DFT results

Within PBEsol, ordered Sc0.5Al0.5N (space group P3m1, No. 156) ((0001) biaxial strain, ε = -1.2%) is found to have a perpendicular strain ε⊥ along the (0001) normal of 1.664 %.
Within r²SCAN, Y5In3 (space group P63/mcm) is found to have a ρ of 5.56 g/cm³, a decomposition energy ΔEd (compound minus competing phases) of 21 meV/atom, a crystal binding energy relative to isolated atoms of 4.01 eV per atom and a density of states at the Fermi level of 1.19 per eV per atom.
Within r2SCAN+D3(BJ), a two-dimensional (2D) nanosheet of Hf2TiS6 (space group C2/m, No. 12) (number of layers: 2) is found to have a cleavage energy Ecl of 0.37 J m-2.
Within PBEsol+DMFT at 600 K, paramagnetic, MoP2O7 (space group C2, No. 5) (double counting: following, kelvin: 600) is found to have a band gap of the paramagnetic state from DMFT of 0.6 eV, a largest long-lived local moment along one axis in paramagnetic DMFT of 1.8 μ_B and a largest unscreened (instantaneous) local moment along one axis within DMFT of 2.17 μ_B.
Within r²SCAN, Cs6Tl2Pb3Sn4 (space group P1) is found to have a formation enthalpy of -0.33 eV per atom.
KMo3Se3 (space group P63/m) was studied in r2SCAN+rVV10, where its atomic volume equals 22.6 A^3/atom.
Within r²SCAN, ZnBeB2O5 (space group P21/c) is found to have a Debye average elastic wave velocity (vm) of 4.43 km/s, a maximum sound velocity over all directions of 9.22 km/s, a slowest speed of sound in any crystal direction of 2.80 km/s, an acoustic impedance Z (polycrystal) of 23.3 MRayl and a Cahill minimum thermal conductivity κ_min at 300 K of 1.43 W/m-K.
Cs2(NH2)F (space group Cm, No. 8) was studied in r2SCAN+rVV10, where its atomic volume equals 20.6 A^3/atom.
HfSSe (space group P3m1, No. 156) (shear strain of +3% between the [1-100] and [11-20] directions) was studied in PET-MAD-S 1.6+D3(BJ) (machine-learned potential) (remark: without LO-TO splitting), where its ω_max(Γ) equals 303 cm-1.
TlPt2S3 (space group P-3m1, No. 164) was studied in r²SCAN, where its net spin moment equals 0.00 μB per atom.
LiLu5Ti2O12 (space group P-1, No. 2) was studied in r2SCANh, where its formation enthalpy equals -3.60 eV per atom.
cubic mercuric fluoride (3 GPa) was studied in PBEsol, where its hole effective mass (harmonic mean over directions) equals 2.324 m0.
Within r²SCAN, rocksalt scandium antimonide is found to have an atomic volume of 25.4 A^3/atom. As measured, it has a volume of 24.87 Å³/atom (diffraction).
Within HSE06, CsLa4Sb3SeS (space group R3m, No. 160) is found to have an atomic volume of 35.0 A^3/atom.
Zr2RuSi (space group P63/mmc, No. 194) was studied in PBEsol, where its lowest ω_opt(Γ) (< 0 if imaginary) equals 64.30 cm-1.
Within HSE06, (BrCl)2(BrF3) (space group P1, No. 1) is found to have a calculated band gap Eg of 3.12 eV.
ordered ZnCl1.5Br0.5 (space group P3m1, No. 156) was studied in HSE06@PBE, where its calculated band gap Eg equals 4.43 eV.
Zintl phase sodium thallide was studied in PBEsol, where its atomic volume equals 26.2 A^3/atom. Experiment gives NaTl (Fd-3m) a volume of 26.19 Å³/atom (diffraction).
ScNbN2 (space group P63/mmc) was studied in HSE06, where its calculated minimum direct band gap equals 0.42 eV.
Within r²SCAN, ThFe2Si2 (space group I4/mmm, No. 139) is found to have a ρ of 8.08 g/cm³, a decomposition energy ΔEd (compound minus competing phases) of -41 meV/atom, a crystal binding energy relative to isolated atoms of 5.46 eV per atom and a density of states at the Fermi level of 0.48 per eV per atom.
Within PBE, SrMg2Ag (space group Cmcm, No. 63) is found to have a ρ of 3.71 g/cm³, a decomposition energy ΔEd (compound minus competing phases) of -31 meV/atom, a crystal binding energy relative to isolated atoms of 2.01 eV per atom and a density of states at the Fermi level of 0.58 per eV per atom.
TiTa2Al (space group P4/mmm, No. 123) (same cell size and shape as TiW2Al) was studied in r²SCAN, where its electronic DOS in a window of about ±0.2 eV centered on the Fermi energy equals 0.976 states/eV per atom, its average electron speed at the Fermi level equals 3.123 10⁵ m/s, its free-carrier plasma energy averaged over all directions equals 4.766 eV, its ħω_p,ab equals 4.414 eV, its Drude ħω_p (c-axis component) equals 5.402 eV and its ρ0λ averaged over transport directions equals 8.420 10⁻¹⁶ Ω m².
Within r2SCAN+U, ZnNiF6 (space group R-3) is found to have a bulk modulus B of 48 GPa.
antifluorite dipotassium oxide was studied in PBE, where its bulk modulus B equals 28 GPa.